Simulation summary

formula, space group, case, functional, remark, result, experiment
orthorhombic Si₄C₃Ge, "Pmm2, #25", at 3 GPa, SevenNet-0 (machine-learned potential), without LO-TO splitting, highest optical phonon frequency at Γ 734 cm-1, -
NaAlS2, C2, -, r²SCAN, -, electron band mass 0.44 m0, -
tetragonal HoBi₂O₄Br, "P4/mmm, #123", "(001) surface plane, a half-occupied layer of Br termination above Bi, from the bulk band edges", r²SCAN, 4f levels left out, CBM depth below vacuum 5.2 eV, -
tetragonal ordered Mg₀.₂Zn₀.₈Se, "I4̄m2, #119", -, GGA-PBEsol, -, lowest optical phonon frequency at Γ (imaginary shown as negative) 45.78 cm-1; average electronic part of the relative permittivity 6.793; n_∞ (orientational average) 2.606; Δn (n_e − n_o) -0.032, -
CaCN2, R-3m, -, "r2SCAN+U ΔSCF, scaled to measurement", -, predicted lowest Ce³⁺ 4f → 5d excitation energy 2.94 eV, -
ZrCuSiAs-type LaZnAsO, -, -, HSE, -, total magnetic moment per atom 0.0 μ_B/atom, -
trigonal Na₂PtC₂, "P3̄m1, #164", -, r²SCAN, -, m_n* parallel to the (001) plane 0.36 m0; conduction-band effective mass along c 0.081 m0, -
cubic Sn₄O, "Pm3̄m, #221", -, r2SCAN+rVV10, -, formation energy from the elements -0.2 eV atom⁻¹, -
rhombohedral DyBiTe₃, "R3m, #160", -, r2SCAN+rVV10, -, shear modulus 20 GPa; Young modulus 49 GPa, -
Zr2Ta3Mo, R-3m, -, r²SCAN, -, plasma energy ħω_p 3.69 eV; rms band velocity at the Fermi level 2.84 ×10⁵ m/s; ρλ 11.0 ×10⁻¹⁶ Ω m²; minimum unscreened plasma frequency 3.57 eV; largest principal plasma frequency 3.93 eV; resistivity–mean free path product along the best axis 9.22 ×10⁻¹⁶ Ω m², -
spinel FeV₂O₄, -, -, vdW-DF2, -, spin moment at the Fe site 3.16 μB; spin moment at the V site 1.53 μB, "ordered moment = 0.85 μB (spinel, for V)"
monoclinic Ag₂GeTe₃, "Cc, #9", -, r2SCAN+rVV10, -, splitting of the top two valence bands 0.02 eV, -